Calculated properties

hybrid DFT (HSE06) run on tetragonal BiGaO2S [P4mm, no. 99] finished: computed Eg^dir = 3.436 eV, harmonic average of the effective mass of holes over crystal directions = 0.690 m_0
DFT (r2SCAN) run on tetragonal HoRh2Ge2 [I4/mmm, no. 139] finished: CIE 1976 lightness = 76, CIELAB a* = 1, CIELAB b* (+ yellow, − blue) = 7, CIELAB chroma = 7
DFT (r2SCAN) run on triclinic Pd4Pt3P2 [P-1, no. 2] finished: volume-normalised absorption cross-section of a small spherical particle in water over 400–700 nm = 17 μm²/μm³, volume-normalised absorption cross-section of a small spherical particle in water over 700–1350 nm = 4.9 μm²/μm³
r²SCAN with HSE06 band edges run on BaSb2B2O7 [R32], K on Ba's site (remark: further charges may be stable) finished: acceptor ionization energy (0/-1) = 0.52 eV, Ec − ε(0/-1) = 3.07 eV
hybrid DFT (HSE06) run on orthorhombic ordered AlP0.5As0.5 [Pmc21, no. 26] finished: computed Eg^dir = 2.497 eV
r²SCAN+rVV10 with HSE06 band edges run on hexagonal HfB2(11-20)/tetragonal WO3(001) interface (remark: this method failed a lab check: a barrier's change between two metals on one substrate) finished: Schottky barrier Φn = -0.97 eV, Schottky barrier Φp = 2.64 eV
hybrid DFT (HSE06) run on X2-yttrium orthosilicate [C2/c, no. 15], point defect Zr_Y, 8f site at (0.14, 0.12, 0.84) finished: ZPL (h⁺ capture at q = 0) = 5.43 eV, structural relaxation energy after a defect of charge 0 captures a hole = 1.23 eV, mean phonon energy of the q → q + 1 hole-capture transition with q = 0 = 72 meV, Huang–Rhys factor (lower bound) for hole capture in the 0 charge state = 17.1, classical activation energy for non-radiative capture of a hole by the defect with charge 0 = 3.57 eV, luminescence peak if a centre of charge 0 captures a hole radiatively = 4.20 eV
r²SCAN+rVV10 run on moncheite (platinum ditelluride), neutral point defect V_Te, μ_Te at the Te-rich limit finished: unrelaxed formation energy E_f = 2.10 eV, change in total magnetization = 0.0 Bohr magnetons
r²SCAN+U run on monoclinic Ni3PtO2(BO3)2 [C2/m, no. 12] finished: occupation n_2p per O atom = 5.0, centroid of the occupied O 2p PDOS (E_VBM = 0) = -3.83 eV
r²SCAN+rVV10 with HSE06 band edges run on tetragonal ZnBr2 (zinc bromide) [I41/acd, no. 142], point defect Zn_i (remark: further charges may be stable) finished: ε(+2/+1) − Ev = 2.37 eV, Ec − ε(+2/+1) = 2.14 eV, ε(+1/0) − Ev = 2.60 eV, donor ionization energy (+1/0) = 1.91 eV
r²SCAN+U+rVV10 run on TiOBr [Pmmn], at 600 K finished: upper cut-off frequency enclosing 50% of the integrated spectral thermal conductivity κ(ω) for 100 nm grains = 109 cm⁻¹, upper cut-off frequency enclosing 90% of the integrated spectral thermal conductivity κ(ω) for 100 nm grains = 542 cm⁻¹
r²SCAN+rVV10 with HSE06 band edges run on orthorhombic Ag2SnSeS2 [Cmc21, no. 36], point defect F_Se, under the most favorable growth conditions for the defect finished: defect formation energy at mid-gap = 1.41 eV
hybrid DFT (HSE06) run on monoclinic Fe2Al3Si3 [P21/c, no. 14] finished: computed E_gap = 0.00 eV
MACE-MPA-0+D3(BJ) (machine-learned potential) run on cubic GeF4 (germanium tetrafluoride) [I-43m, no. 217], at a pressure of 1 GPa finished: atomic volume = 16.3 Å³/atom [expt.: GeF4 (I-43m) at ambient pressure: volume = 16.50 Å³/atom (diffraction)]
hybrid DFT (HSE06) run on chalcopyrite In0.5Ga0.5P, point defect V_Ga finished: ε(+3/+1) − Ev = 0.30 eV, Ec − ε(+3/+1) = 1.66 eV
DFT (PBEsol) run on cubic TaRu3 [Pm-3m, no. 221] finished: atomic volume = 14.3 Å³/atom